Measured properties

Researchers measured Ca5Si3 (I4/mcm, Z = 4, diffraction) and found that its unit cell volume is 868.1 Å³.

When As2Se3 (P21/c, 20 atoms per cell, diffraction) is measured, the unit cell volume is 512.3 Å³.

Researchers measured Ga2TeSe2 (I41md, 20 atoms per cell, diffraction) and found that its unit cell volume is 565.2 Å³.

Researchers measured SiNi2 (P63/mmc, Z = 2, diffraction) and found that its unit cell volume is 61.31 Å³.

When NaNO2 (Imm2, 8 atoms per cell, 120 K) is measured, the unit cell volume is 104.8 Å³.

When LuRu2 (C14, P63/mmc, 12 atoms per cell) is measured, the unit cell volume is 204.6 Å³.

When NaH9C4O7 (P-1, 42 atoms per cell, 25 K, diffraction) is measured, the unit cell volume is 399.4 Å³.

When Bi (rhombohedral, R-3m, 6 atoms per cell, 300 K, hexagonal axes) is measured, the unit cell volume is 211.7 Å³.

Researchers measured CoN (zincblende, F-43m, 8 atoms per cell) and found that its unit cell volume is 79.34 Å³.

When Fe2TiO4 (ulvospinel, spinel type, Fd-3m, Z = 8) is measured, the unit cell volume is 615 Å³.

Researchers measured K2ZnCl4 (Pna21, Z = 12, diffraction) and found that its unit cell volume is 2481 Å³.

When CdS (zincblende, F-43m, Z = 4) is measured, the unit cell volume is 198.7 Å³.

Researchers measured Ba2YNbO6 (Fm-3m, Z = 4, diffraction) and found that its unit cell volume is 599.4 Å³.

When FePO4 (P3121, 18 atoms per cell, 293 K, diffraction) is measured, the unit cell volume is 245.9 Å³.

Researchers measured MgSiAs2 (I-42d, Z = 4) and found that its unit cell volume is 370 Å³.

Researchers measured Cu3SnS4 (tetragonal, I-42m, 16 atoms per cell) and found that its unit cell volume is 311.4 Å³.

When Pr2Sn2O7 (Fd-3m, Z = 8, powder) is measured, the unit cell volume is 1191 Å³.

Researchers measured Ca3Lu2Ge3O12 (garnet, Ia-3d, 160 atoms per cell) and found that its unit cell volume is 2063 Å³.

When ZnCu2SnS4 (I-4, 16 atoms per cell, 293 K, diffraction) is measured, the unit cell volume is 320.4 Å³.

Researchers measured Fe8N (α'', tetragonal, I4/mmm, Z = 2, constrained precipitates in α-Fe matrix) and found that its unit cell volume is 205.9 Å³.

When Ca5Ge3 (Cr5B3 type, I4/mcm, 32 atoms per cell, single crystal) is measured, the unit cell volume is 878.2 Å³.

Researchers measured Co2CrAl (L21, Fm-3m, Z = 4) and found that its unit cell volume is 185.2 Å³.

When Lu2O3 (I213, 80 atoms per cell, diffraction) is measured, the unit cell volume is 1115 Å³.

When Cu2C6N5H4Br (Cc, Z = 4, 293 K, diffraction) is measured, the unit cell volume is 847.2 Å³.